DFT results

1. Pm-3m SrTiO3(100) on Fm-3m KH(100): r2SCAN+rVV10 with HSE06 band edges hole barrier from SrTiO3 into KH -0.66 eV, electron barrier from KH into SrTiO3 -1.83 eV
2. SrGe6N8 (Imm2): r2SCAN static dielectric constant ε0 18
3. Sr6MnIn(BO3)6 (P-1): r2SCAN+U average Sr Bader charge 1.65 e, average Mn Bader charge 1.88 e, average In Bader charge 2.03 e, average B Bader charge 2.39 e, average O Bader charge -1.57 e
4. Ba2YTaO6 (C2/m): r2SCAN calculated smallest valence-to-conduction band separation at the same k-point 4.09 eV, calculated Eg^SOC 4.03 eV [experiment: Ba2YTaO6 (Fm-3m): band gap 4.6 eV (powder, diffuse reflectance)]